Calculated properties

Q: What does DFT-r2SCAN give for Al4 Pt1 Rh3 (Pmmm, orthorhombic) (pressure: 1.5 GPa) (remark: without LO-TO splitting)?
A: The highest zone-center phonon frequency is 341 cm⁻¹.

Task: estimate the PBEsol+D3 result for Cs3H2F (Immm) (remark: without LO-TO splitting).
Answer: highest zone-center phonon frequency 635 cm⁻¹

Task: estimate the DFT-PBEsol result for Sr2AuIn (Amm2) (remark: without LO-TO splitting).
Answer: highest zone-center phonon frequency 139 cm⁻¹

Task: estimate the DFT-r2SCAN result for Ge2 Hg1 Mg1 Te4 (P2/m, monoclinic) (remark: without LO-TO splitting).
Answer: highest zone-center phonon frequency 201 cm⁻¹

Q: What does r2SCAN+D3(BJ) give for Ac1 F2 I1 (P-3m1, trigonal) (remark: without LO-TO splitting)?
A: The highest zone-center phonon frequency is 334 cm⁻¹.

Task: estimate the r2SCAN+D3(BJ) result for Cl4 H2 Si2 (P21/c, monoclinic) (pressure: 2 GPa) (remark: without LO-TO splitting).
Answer: highest zone-center phonon frequency 2324 cm⁻¹

Task: estimate the DFT-HSE06 result for SiGeN2O (P1) (remark: without LO-TO splitting).
Answer: highest zone-center phonon frequency 976 cm⁻¹

Q: What does r2SCAN+U give for Y-114 (Cmc21, orthorhombic) (remark: has imaginary modes; without LO-TO splitting)?
A: The highest zone-center phonon frequency is 649 cm⁻¹.

Q: What does DFT-r2SCAN give for RhNiAg4 (Pmmm) (on the lattice of RhPdAg4) (remark: doubtful; without LO-TO splitting)?
A: The highest zone-center phonon frequency is 174 cm⁻¹.

Q: What does DFT-HSE06 give for C1 Ge3 Hf1 Si3 (Pmm2, orthorhombic) (remark: without LO-TO splitting)?
A: The highest zone-center phonon frequency is 681 cm⁻¹.

Q: What does DFT-HSE06 give for C2 Li2 Pd1 (P-3m1, trigonal) (remark: without LO-TO splitting)?
A: The highest zone-center phonon frequency is 1958 cm⁻¹.

Task: estimate the PET-OMAD-S (machine-learned potential) result for Al2 In1 Zn4 (C2/m, monoclinic) (remark: doubtful; without LO-TO splitting).
Answer: highest zone-center phonon frequency 380 cm⁻¹

Q: What does DFT-r2SCAN give for β-potassium chromate (remark: without LO-TO splitting)?
A: The highest zone-center phonon frequency is 976 cm⁻¹.

Task: estimate the MACE-MPA-0 (machine-learned potential) result for Al2 Rh1 V5 (P-4m2, tetragonal) (remark: without LO-TO splitting).
Answer: highest zone-center phonon frequency 329 cm⁻¹

Task: estimate the HISS result for Pb1 Si5 Sn2 (P-42m, tetragonal) (remark: without LO-TO splitting).
Answer: highest zone-center phonon frequency 451 cm⁻¹

Task: estimate the DFT-r2SCAN result for Al2 O10 Rb2 Si3 (Fdd2, orthorhombic) (remark: without LO-TO splitting).
Answer: highest zone-center phonon frequency 1106 cm⁻¹

Q: What does DFT-r2SCAN give for distrontium iridium tetroxide (I41/acd, tetragonal) (remark: without LO-TO splitting)?
A: The highest zone-center phonon frequency is 702 cm⁻¹.
When it is measured, the highest zone-centre phonon is 693 cm⁻¹ (layered perovskite (Ruddlesden-Popper n=1), single crystal, 50 K, Raman scattering).

Task: estimate the optPBE-vdW result for hexagonal WC (P-6m2) (+2.4% uniaxial strain along [0001], other dimensions held) (remark: without LO-TO splitting).
Answer: highest zone-center phonon frequency 565 cm⁻¹

Q: What does DFT-PBEsol give for Ruddlesden-Popper strontium orthotitanate (I4/mmm, tetragonal) (+0.75% shear, axes [001] and [110]) (remark: without LO-TO splitting)?
A: The highest zone-center phonon frequency is 557 cm⁻¹.
Experimentally, unstrained Sr2TiO4 (I4/mmm) has a highest zone-centre phonon of 578 cm⁻¹ (powder, Raman).

Task: estimate the HISS result for V5Al (Cmmm) (remark: without LO-TO splitting).
Answer: highest zone-center phonon frequency 399 cm⁻¹

Task: estimate the DFT-r2SCAN result for KIn(CO3)2 (R-3) (remark: without LO-TO splitting).
Answer: highest zone-center phonon frequency 1414 cm⁻¹

Q: What does r2SCAN+rVV10 give for Mg1 Se4 Sn2 Sr1 (P2/m, monoclinic) (remark: has imaginary modes; without LO-TO splitting)?
A: The highest zone-center phonon frequency is 191 cm⁻¹.

Q: What does DFT-PBEsol give for γ′-tetracobalt nitride (remark: without LO-TO splitting)?
A: The highest zone-center phonon frequency is 648 cm⁻¹.

Task: estimate the DFT-r2SCAN result for In2 Rb1 Se4 Tl1 (P-6m2, hexagonal) ((10-10)-plane biaxial strain: +1%) (remark: without LO-TO splitting).
Answer: highest zone-center phonon frequency 206 cm⁻¹